Computed values

Task: estimate the G0W0 from r2SCAN result for Li2ZnSiO4 (C2221) (start: r²SCAN).
Answer: smallest direct quasiparticle gap from G0W0 on top of r2SCAN 7.20 eV and offset of the smallest direct gap above the band gap in G0W0 starting from r2SCAN 0.05 eV

When Rb2Se (Fm-3m) at ambient pressure is measured, the volume is 42.97 Å³/atom (diffraction).
Task: estimate the PET-OMat-S (machine-learned potential) result for antifluorite Rb2Se (under an applied pressure of 1 GPa).
Answer: V/N 42 Å3/atom

In the lab, ZnS (F-43m) shows a volume of 19.09 Å³/atom (diffraction).
Task: estimate the PBE+D3(BJ) result for zinc blende ZnS.
Answer: V/N 20 Å3/atom

Q: What does HSE give for orthorhombic cesium cadmium iodide CsCdI3 (No. 65)?
A: The computed band-gap energy is 3.9 eV.

Task: estimate the r²SCAN result for scheelite ZrGeO4.
Answer: density 6.02 g/cm^3, formation energy ΔE_cp relative to the most competing phases -15 meV/atom and E_coh per atom 6.29 eV per atom

Task: estimate the PW91 result for hexagonal Ca-Pt compound CaPt5 (No. 191).
Answer: formation enthalpy -0.6 eV per atom

Q: What does PBE+D3 give for a neutral Al vacancy (site 1 of 2) in rhombohedral Al4C3 (R-3m) (28-atom cell)?
A: The total spin magnetic moment of the cell is 0.984 Bohr magnetons and the maximum site-projected spin moment is 0.273 Bohr magnetons.

Q: What does GGA-PBEsol give for tetragonal cobalt zirconium silicide Co2ZrSi2 (No. 139) (under an applied pressure of 5 GPa) (remark: without LO-TO splitting)?
A: The highest Γ-point phonon frequency is 537 cm-1.